r2SCAN predicts that NiPd (space group P4/mmm) has a largest atomic moment of 0.92 μB, a magnetisation of 0.46 T, a size of the spin polarisation at Fermi level of 69 % and a lead of parallel spins over the best other order of 5 meV per magnetic atom.

r2SCAN predicts that FeNi2Ir2 (space group R-3m) (remark: the magnetic order is undecided) has a largest atomic moment of 3.09 μB, a magnetisation of 0.85 T, a size of the spin polarisation at Fermi level of 36 % and a lead of parallel spins over the best other order of 0.0 meV per magnetic atom.

r2SCAN gives Rb2LiRuH6 (space group P-3m1) (remark: the magnetic order is undecided) a largest atomic moment of 0.52 μB, a magnetisation of 0.07 T and a lead of parallel spins over the best other order of 0.0 meV per magnetic atom.

r2SCAN gives CoNi4Cu11 (space group R3m) (remark: the magnetic order is undecided) a largest atomic moment of 2.00 μB, a magnetisation of 0.22 T, a size of the spin polarisation at Fermi level of 38 % and a lead of parallel spins over the best other order of 1 meV per magnetic atom.

r2SCAN gives Sc4As3 (space group I-43d) a largest atomic moment of 0.38 μB, a magnetisation of 0.22 T, a size of the spin polarisation at Fermi level of 28 % and a lead of parallel spins over the best other order of 10 meV per magnetic atom.

r2SCAN predicts that Fe3Co3Rh2 (space group R-3m) has a largest atomic moment of 3.19 μB, a magnetisation of 1.98 T, a size of the spin polarisation at Fermi level of 60 % and a lead of parallel spins over the best other order of 189 meV per magnetic atom.

r²SCAN+U predicts that Sr2CrOsO6 (space group P4/nnc) has a largest atomic moment of 2.26 μB, a magnetisation of 0.00 T and a lead of parallel spins over the best other order of -239 meV per magnetic atom. Experimentally, Sr2CrOsO6 (R-3) has an ordered moment of 2.03 μB (for Cr, 2 K, neutron powder diffraction) and a saturation moment per atom of 0.022 μB (polycrystal, 4.5 K, vibrating-sample magnetometry up to 35 T).

r2SCAN gives LiLa2In3 (space group P6/mmm) a largest atomic moment of 0.18 μB, a magnetisation of 0.06 T, a size of the spin polarisation at Fermi level of 3 % and a lead of parallel spins over the best other order of 10 meV per magnetic atom.

r2SCAN gives K12Au5Bi (space group Immm) (remark: the magnetic order is undecided) a largest atomic moment of 0.07 μB, a magnetisation of 0.02 T and a size of the spin polarisation at Fermi level of 29 %.

r2SCAN predicts that FeAlSi (space group Fdd2) has a largest atomic moment of 1.23 μB, a magnetisation of 0.32 T, a size of the spin polarisation at Fermi level of 100 % and a lead of parallel spins over the best other order of 44.9 meV per magnetic atom.

r²SCAN+U gives NiPt3O6 (space group Cmmm) a largest atomic moment of 1.73 μB, a magnetisation of 0.00 T and a lead of parallel spins over the best other order of -4 meV per magnetic atom.

PBEsol predicts that Fe3CuAl2 (space group Amm2) has a largest atomic moment of 1.98 μB, a magnetisation of 0.90 T, a size of the spin polarisation at Fermi level of 1 % and a lead of parallel spins over the best other order of 22 meV per magnetic atom.